Computed values

[r2SCAN+rVV10] LaRh4Bi12 (Im-3): bulk modulus = 81 GPa
[r2SCAN meta-GGA] SmPtGe (Pnma, #62): bulk modulus = 123 GPa
[r2SCAN meta-GGA] Sr3In4Ga2 (C2/m): bulk modulus = 39 GPa
[r2SCAN meta-GGA] CrCoSi (Pnma): bulk modulus = 169 GPa
[N12] NaYRuH6 (F-43m, #216): bulk modulus = 71 GPa
[DFT (PBEsol)] lutetium orthoniobate (F-43m, #216): bulk modulus = 71 GPa
[r2SCAN meta-GGA] Ba2PdAu3 (Pmm2, #25): bulk modulus = 53 GPa
[r2SCAN+rVV10] K3SnIrCl8 (Pmn21, #31): bulk modulus = 19 GPa
[r2SCAN meta-GGA] V2FeC2 (I4/mmm, #139): bulk modulus = 235 GPa
[r2SCAN meta-GGA] Ca2Zn4AlGe3 (P-4m2, #115): bulk modulus = 70 GPa
[r2SCAN meta-GGA] scheelite-type barium molybdate(VI): bulk modulus = 63 GPa; vs observed: bulk modulus = 56 GPa (scheelite, high-pressure synchrotron powder X-ray diffraction)
[SevenNet-l3i5 (machine-learned potential)] La3YSc4Sb4 (I4mm, #107): bulk modulus = 62 GPa
[r2SCAN+D3] defect stannite HgIn2Te4: bulk modulus = 29 GPa; vs observed: bulk modulus = 29.9 GPa (defect stannite, single crystal, 77 K, ultrasonic)
[r2SCAN meta-GGA] ordered Hf0.5Zr0.5Fe (Fm-3m, #225): bulk modulus = 139 GPa
[r2SCAN+rVV10] Ba4Sb3 (I-43d, #220): bulk modulus = 31 GPa
[r2SCAN meta-GGA] Sc3Rh5Si2 (P4/mbm): bulk modulus = 170 GPa
[r2SCAN meta-GGA] KNaO (P4/nmm, #129): bulk modulus = 43 GPa
[DFT (PBEsol)] SrMgPd (Pnma, #62): bulk modulus = 47 GPa
[r2SCAN meta-GGA] LaMgAl (P-62m, #189): bulk modulus = 49 GPa
[r2SCAN meta-GGA] RbZr4O2N3 (R-3m, #166): bulk modulus = 166 GPa
[r2SCAN meta-GGA] Ca3Si2As4 (C2/c, #15): bulk modulus = 52 GPa
[r2SCAN meta-GGA] MgZn2Te2Se (P3m1, #156): bulk modulus = 49 GPa
[r2SCAN+U] BaCo(SO4)2 (P-1): bulk modulus = 54 GPa
[r2SCAN meta-GGA] Ce2SbON (I-4m2, #119): bulk modulus = 82 GPa